Values from experiment

## YMnO3 (hexagonal, P63cm, Z = 6, 298 K)
Experimental results
unit cell volume: 374.4 Å³

## Sn2Rh (CuAl2 type (C16), I4/mcm, 12 atoms per cell)
Experimental results
unit cell volume: 232.1 Å³

## RhGe4 (hexagonal, P3121, Z = 3, synthesised at 2.5 GPa)
Experimental results
unit cell volume: 258.9 Å³

## NaBH4 (cubic F-43m, F-43m, Z = 4, above 190 K)
Experimental results
unit cell volume: 232.4 Å³

## NiO (Fm-3m, Z = 4, 298 K)
Experimental results
unit cell volume: 72.87 Å³

## ZnAl2Se4 (spinel, Fd-3m, 56 atoms per cell, high-pressure phase, made at 4.5 GPa and 400 C)
Experimental results
unit cell volume: 1194 Å³

## N2H16PdC6O4Cl4 (P-1, 33 atoms per cell, 296 K, diffraction)
Experimental results
unit cell volume: 384.5 Å³

## La3CuS3O2 (Pnma, Z = 4, diffraction)
Experimental results
unit cell volume: 691.2 Å³

## TaS2 (R3m, hexagonal axes, 9 atoms per cell, powder X-ray diffraction)
Experimental results
unit cell volume: 171.2 Å³

## Li (fcc, Fm-3m, 4 atoms per cell, 77 K)
Experimental results
unit cell volume: 85.77 Å³

## C7H7NO5U (P-1, Z = 2, 100 K, diffraction)
Experimental results
unit cell volume: 445 Å³

## Ba2CoMoO6 (Fm-3m, Z = 4, diffraction)
Experimental results
unit cell volume: 528.7 Å³

## BaSiF6 (TlSbF6 type, R-3m, hexagonal axes, 24 atoms per cell)
Experimental results
unit cell volume: 313 Å³

## In (tetragonal, I4/mmm, 2 atoms per cell, 299 K)
Experimental results
unit cell volume: 52.3 Å³

## YbAlB4 (Cmmm, Z = 4, single crystal, 298 K, single-crystal X-ray diffraction)
Experimental results
unit cell volume: 238.1 Å³

## Ce3AlN (cubic, Pm-3m, 5 atoms per cell, nitrogen-deficient)
Experimental results
unit cell volume: 125.6 Å³

## HgBa2CuO4 (P4/mmm, 8 atoms per cell)
Experimental results
unit cell volume: 142.9 Å³

## AgCrS2 (rhombohedral, R3m, hexagonal axes, Z = 3)
Experimental results
unit cell volume: 217.3 Å³

## NpMn2 (Fd-3m, Z = 8, powder diffraction)
Experimental results
unit cell volume: 377.9 Å³

## EuGa2 (Imma, Z = 4, 293 K, diffraction)
Experimental results
unit cell volume: 270.6 Å³

## C24H20BCs (I-42m, 92 atoms per cell, 100 K, diffraction)
Experimental results
unit cell volume: 1039 Å³

## KAgSe (P4/nmm, 6 atoms per cell, diffraction)
Experimental results
unit cell volume: 155.1 Å³

## TbScGe (I4/mmm, 12 atoms per cell, powder X-ray diffraction)
Experimental results
unit cell volume: 277 Å³

## CdIn2Se4 (β, I-4, 14 atoms per cell)
Experimental results
unit cell volume: 392.2 Å³